First-principles data

We ran r²SCAN on lithium tetrafluoroantimonate (LiSbF₄) [P2₁3] and found that its highest mode slope is 7.2 cm-1/GPa, its highest mode Gruneisen parameter is 0.46, its least Gruneisen parameter of modes from 50 cm-1 is 0.15 and its bulk modulus is 37 GPa.
We ran r²SCAN on AlSc₃O₆ [R-3] and found that its highest mode slope is 4.6 cm-1/GPa, its highest mode Gruneisen parameter is 1.26, its least Gruneisen parameter of modes from 50 cm-1 is 0.23 and its bulk modulus is 193 GPa.
We ran r²SCAN on titanium digermanide (TiGe₂) [P6₂22] and found that its highest mode slope is 3.9 cm-1/GPa, its highest mode Gruneisen parameter is 1.72, its least Gruneisen parameter of modes from 50 cm-1 is 0.7 and its bulk modulus is 124 GPa.
When beta-molybdenum disilicide is calculated with r²SCAN, the highest mode slope is 2.8 cm-1/GPa, the highest mode Gruneisen parameter is 1.48, the least Gruneisen parameter of modes from 50 cm-1 is 0.44 and the bulk modulus is 221 GPa. As measured, MoSi2 (tetragonal, I4/mmm) has a bulk modulus of 191.8 GPa (sample density 5.991 g/cm3, about 96% dense).
When MoZnSr₂N₄ [Pmmn] is calculated with r²SCAN, the highest mode slope is 5.4 cm-1/GPa, the highest mode Gruneisen parameter is 0.59, the least Gruneisen parameter of modes from 50 cm-1 is -0.13 and the bulk modulus is 102 GPa.
We ran r²SCAN on Ba2CuO2Cl [R-3m] and found that its highest mode slope is 7.3 cm-1/GPa, its highest mode Gruneisen parameter is 0.53, its least Gruneisen parameter of modes from 50 cm-1 is 0.48 and its bulk modulus is 47 GPa.
We ran r²SCAN on Heusler MnNi₂Ge [Fm-3m] and found that its highest mode slope is 2.8 cm-1/GPa, its highest mode Gruneisen parameter is 1.92, its least Gruneisen parameter of modes from 50 cm-1 is 1.92 and its bulk modulus is 173 GPa.
When Fe₂Ta [P6₃/mmc] is calculated with r²SCAN, the highest mode slope is 3.0 cm-1/GPa, the highest mode Gruneisen parameter is 1.48, the least Gruneisen parameter of modes from 50 cm-1 is 0.4 and the bulk modulus is 194 GPa.
When Li6CuB4O10 [P-1] is calculated with r²SCAN, the highest mode slope is 7.3 cm-1/GPa, the highest mode Gruneisen parameter is 0.26, the least Gruneisen parameter of modes from 50 cm-1 is -0.5 and the bulk modulus is 54 GPa.
We ran r²SCAN on calcite-type indium orthoborate [R-3c] and found that its highest mode slope is 5.2 cm-1/GPa, its highest mode Gruneisen parameter is 0.70, its least Gruneisen parameter of modes from 50 cm-1 is -0.92 and its bulk modulus is 167 GPa. As measured, InBO3 (R-3c) has a bulk modulus of 158 GPa (synchrotron powder XRD in a diamond anvil cell at room temperature).
We ran r²SCAN on GaBa₂SbO₆ [Fm-3m] and found that its highest mode slope is 7.5 cm-1/GPa, its highest mode Gruneisen parameter is 1.66, its least Gruneisen parameter of modes from 50 cm-1 is 1.03 and its bulk modulus is 159 GPa.
We ran r²SCAN on Ni2In-type AlZr₂ and found that its highest mode slope is 4.1 cm-1/GPa, its highest mode Gruneisen parameter is 1.45, its least Gruneisen parameter of modes from 50 cm-1 is 0.7 and its bulk modulus is 107 GPa.
We ran r²SCAN+U on Sr3MnTi2O9 [P-3m1] and found that its highest mode slope is 6.7 cm-1/GPa, its highest mode Gruneisen parameter is 1.51, its least Gruneisen parameter of modes from 50 cm-1 is 0.2 and its bulk modulus is 188 GPa.
When TiAl3-type Pd₃V is calculated with r²SCAN, the highest mode slope is 2.7 cm-1/GPa, the highest mode Gruneisen parameter is 2.31, the least Gruneisen parameter of modes from 50 cm-1 is 2.2 and the bulk modulus is 183 GPa. Measurements on Pd3V (alloy, Fm-3m) find a bulk modulus of 179.7 GPa (ultrasonic sound velocities at 10 MHz).
When Al₂GaSb₃ [Cc] is calculated with r²SCAN+rVV10, the highest mode slope is 6.8 cm-1/GPa, the highest mode Gruneisen parameter is 1.20, the least Gruneisen parameter of modes from 50 cm-1 is -1.2 and the bulk modulus is 57 GPa.
When PdGdP [P6₃/mmc] is calculated with r²SCAN, the highest mode slope is 5.0 cm-1/GPa, the highest mode Gruneisen parameter is 1.88, the least Gruneisen parameter of modes from 50 cm-1 is -2.9 and the bulk modulus is 116 GPa.